Computed values

Calculations on Zr2Ni9Ge (P4/mmm) with r²SCAN yield an average volume per atom of 12.2 Å^3/atom. Calculations on Ba4AgAuO6 (Cmcm, #63) with r²SCAN yield an average volume per atom of 18.3 Å^3/atom. Experimentally, it has a volume of 18.22 Å³/atom (diffraction). With r²SCAN+rVV10, we obtain for Tl3YAc2Te6 (C2/m) an average volume per atom of 37.8 Å^3/atom. Calculations on Mg2Au5P2 (P4/mmm, #123) with GGA-PBEsol yield an average volume per atom of 17.5 Å^3/atom. With r²SCAN, we obtain for Mg3Zn9Ga2 (Immm, #71) an average volume per atom of 16.3 Å^3/atom. Calculations on Sr2CoTaO6 (Fm-3m, #225) with r²SCAN yield an average volume per atom of 11.7 Å^3/atom. With r²SCAN, we obtain for Mg2AlCr3S8 (R-3m, #166) an average volume per atom of 18.8 Å^3/atom. With r²SCAN+rVV10, we obtain for PdTiTe2 (P-3m1, #164) an average volume per atom of 21.8 Å^3/atom.